Calculated properties

compound	symmetry	case	functional	volume [Å³/atom]	observed
IrNiSi₄	P4/mmm, tetragonal	-	PET-OMat-S (machine-learned potential)	14.4	-
Ba₂Pd₆InGa	R3̄, rhombohedral	-	r²SCAN	22.4	-
CdSnS₂	C2/m, monoclinic	+1.2% biaxial strain parallel to (001)	CHGNet 0.3.0 (machine-learned potential)	23.0	-
ordered Hg₀.₂₅Cd₀.₇₅Te	P4̄3m, cubic	-	r2SCAN+rVV10	34.7	-
Pb₃Zn₂Te₅	I4̄m2, tetragonal	-	r2SCAN+rVV10	38.0	-
YSc₂GaN₄	P1, triclinic	Cm atomic arrangement with 46% mixed pairs	HSE	11.8	-
AuCuZn₄	C2/m, monoclinic	-	LDA	13.0	-
KCo2P2	I4/mmm	-	HSE	17.3	-
V4CrFe	P4/mmm	+2% biaxial strain in the (001) plane	LDA	12.0	-
SrMnFeAs₂	I4̄m2, tetragonal	-	r²SCAN	20.8	-
iron(III) arsenate (FeAsO₄)	P1̄, triclinic	-	r2SCAN+U	13.7	FeAsO4 (P21/c): volume = 12.36 Å³/atom (diffraction)
Li₈Fe₄O₁₁	P1, triclinic	-	PBE0	9.1	-
TiMoNiGa₅	Pmm2, orthorhombic	-	GGA-PBEsol	14.4	-
W₂Rh₅Ir	Amm2, orthorhombic	-	r²SCAN	14.1	-
Hf2Ni2Ir2ZnAl	P-4m2	-	r²SCAN	14.8	-
WRu₈	I4/mmm, tetragonal	-	GFN1-xTB (tight binding)	14.4	-